Simulation summary

r²SCAN+U gives CrHfTaO6 (P42nm, No. 102) a K_0 of 230 GPa.

SevenNet-0 (machine-learned potential) predicts that Zr2PdSi2 (Immm, No. 71) has a K_0 of 157 GPa.

HSE06 predicts that NbMnFe (Imma) has a K_0 of 257 GPa.

r2SCAN predicts that La2MgCu2 (P4/mbm, No. 127) has a K_0 of 52 GPa.

r2SCAN gives LiAgSn2F10·2H2O (P1) a K_0 of 28 GPa.

r2SCAN gives α-quartz GeO2 (P3221) a K_0 of 41 GPa. Experimentally, it has a bulk modulus of 42 GPa (single crystal, from measured single-crystal elastic constants).

r²SCAN+rVV10 gives C16H17N (P21, No. 4) a K_0 of 10 GPa.

r²SCAN+U gives V3O4 (I41md, No. 109) a K_0 of 197 GPa.

r2SCAN predicts that ErBe13 (Fm-3c) has a K_0 of 115 GPa.

r2SCAN predicts that HoCo2Si2 (I4/mmm) has a K_0 of 162 GPa.

r²SCAN+rVV10 gives MgZr4Te8 (C2/m, No. 12) a K_0 of 40 GPa.

r²SCAN, Reuss's bound at 300 K predicts that hexagonal ReB2 has a K_0 of 337 GPa. Experiment gives ReB2 (P63/mmc) a bulk modulus of 360 GPa (hexagonal ReB2, synchrotron powder XRD in diamond anvil cell).